Calculated properties

Within r2SCAN+SOC, NaBeZnAs₂ [C2/m, #12] is found to have a r2SCAN gap with the coupling of 0.49 eV.
Within r2SCAN+SOC, PdSnS₃ [C2/m, #12] is found to have a r2SCAN gap with the coupling of 1.16 eV.
C₁₁H₇N [P2₁, #4] was studied in r2SCAN+SOC, where its r2SCAN gap with the coupling equals 2.72 eV.
K₂CdZn₂O₄ [C2/m, #12] was studied in r2SCAN+SOC, where its r2SCAN gap with the coupling equals 1.64 eV.
Within r2SCAN+SOC, C11H9N5O8 [Cc] is found to have a r2SCAN gap with the coupling of 1.72 eV.
KCuMgS₂ [P2/c, #13] was studied in r2SCAN+SOC, where its r2SCAN gap with the coupling equals 2.76 eV.
In the lab, SiTe (amorphous) shows an optical gap of 1.24 eV (mobility edge to mobility edge transition, pump-probe reflectivity). SiTe [Cm, #8] was studied in r2SCAN+SOC, where its r2SCAN gap with the coupling equals 0.61 eV.
Within r2SCAN+SOC, SiC₃H₉Cl [P2₁/m, #11] is found to have a r2SCAN gap with the coupling of 6.48 eV.
KLaS₄ [P4/nbm, #125] was studied in r2SCAN+SOC, where its r2SCAN gap with the coupling equals 1.68 eV.
Cs₂Mg₃H₈ [C2/m, #12] was studied in r2SCAN+SOC, where its r2SCAN gap with the coupling equals 3.22 eV.
Within r2SCAN+SOC, NaGe [C2/c, #15] is found to have a r2SCAN gap with the coupling of 1.06 eV.
K₅CuAs₂ [P6₃/mmc, #194] was studied in r2SCAN+SOC, where its r2SCAN gap with the coupling equals 0.67 eV.
In experiments on SrNbO2N (alloy, I4/mcm), the band gap is 1.9 eV (optical absorption edge). SrNbO₂N [P4₂/mcm, #132] was studied in r2SCAN+SOC, where its r2SCAN gap with the coupling equals 0.53 eV.
Li₂BaCaAs₂ [P-3m1, #164] was studied in r2SCAN+SOC, where its r2SCAN gap with the coupling equals 0.95 eV.